{"compound": "BaSb", "space_group": "P-6m2", "method": "r2SCAN and r2SCAN+rVV10", "remark": "signs depend on the cell's orientation", "bare electronic contribution to r22 [pm/V]": 0.90}
{"compound": "TaNb2W3", "space_group": "P4/mmm", "method": "DFT (r2SCAN)", "450 nm reflectance [%]": 52, "550 nm reflectance [%]": 51, "633 nm reflectance [%]": 57, "650 nm reflectance [%]": 59}
{"compound": "Tb3NS3", "space_group": "Pnma", "method": "hybrid DFT (HSE06)", "remark": "4f levels left out", "theoretical bandgap energy [eV]": 2.2}
{"compound": "LiAuSe", "space_group": "Cmcm", "method": "PET-MAD-S 1.6 (machine-learned potential)", "remark": "without LO-TO splitting", "maximum zone-center phonon frequency (no LO-TO splitting) [cm-1]": 381}
{"compound": "CaIrO3", "space_group": "Pnma", "system": "(001) surface, ending in 2 O over O", "method": "DFT (r2SCAN)", "magnetization integrated within the sphere around each topmost Ir atom [μB]": 0.49}
{"compound": "Pb3Sn2HgTe6", "space_group": "Pm", "system": "bismuth substituting for lead (site 2 of 3), site fraction 1/6", "method": "r2SCAN+rVV10", "N(E) within ~0.4 eV of E_F [states/eV per atom]": 0.218}
{"compound": "KNbOBr2Cl2", "space_group": "C2", "method": "r2SCAN+rVV10", "in-plane conduction-band effective mass [m0]": 1.6, "electron DOS effective mass [m0]": 4.3, "300 K effective density of conduction-band states N_C [per cm³]": 2.3e+20, "energy separation between the two lowest conduction bands [eV]": 0.58, "effective mass of holes [m0]": 1.8, "in-plane hole effective mass m*_h,∥ [m0]": 1.4}
{"compound": "RbCmW2O8", "space_group": "C2/c", "method": "DFT (r2SCAN)", "mean atomic volume [Å3/atom]": 14}
{"compound": "TeS2", "space_group": "C2", "system": "NSP calculation", "method": "r2SCAN+rVV10", "formation energy [eV/atom]": 0.1}
{"compound": "HfPd4Te5Se5", "space_group": "P3m1", "method": "rev-vdW-DF2", "N(E) within ~0.4 eV of E_F [states/eV per atom]": 0.451}
{"compound": "TaWCrMn", "space_group": "F-43m", "method": "DFT (r2SCAN)", "3d-projected electron count per Mn site in the occupied bands": 5.9, "occupied Mn 3d band center relative to the Fermi level [eV]": -2.21}
{"compound": "C22H8F8", "space_group": "P-1", "system": "hydrogen vacancy, Wyckoff 2i, x = 0.52, y = 0.44, z = 0.86, growth conditions giving the defect its lowest formation energy", "method": "r2SCAN+rVV10 with HSE06 band edges", "defect formation energy of the +1 charge state for E_F at the valence band edge [eV]": 2.54, "defect formation energy of the 0 charge state for E_F at the valence band edge [eV]": 1.81, "defect formation energy of the -1 charge state for E_F at the valence band edge [eV]": 4.79}
{"compound": "SrCaSiO4", "space_group": "Pnma", "method": "an estimate of Ce³⁺'s light (PBEsol ΔSCF and a learned potential's force constants)", "estimated Ce³⁺ Stokes shift [eV]": 0.51, "predicted full width at half maximum of each of the two Ce³⁺ emission sub-bands at room temperature [meV]": 297}
{"compound": "YCrIn5", "space_group": "P4/mmm", "method": "r2SCAN + SOC", "MAE density [MJ/m³]": 0.87, "MCA energy [meV per magnetic atom]": 0.91, "magnetic anisotropy field H_K [T]": 9.1, "κ (magnetic hardness)": 4.34, "theoretical maximum energy product [kJ/m³]": 12, "magnetic polarization J (spin only) [T]": 0.24}
{"compound": "LiRh2Ge", "space_group": "Fm-3m", "system": "(111) facet", "method": "DFT (r2SCAN)", "E_vac − E_F [eV]": 3.4}
{"compound": "Mn3WO6", "space_group": "R-3", "method": "r2SCAN+U+rVV10", "remark": "the magnetic order is undecided", "magnetic moment per atom [μB per atom]": 0.0}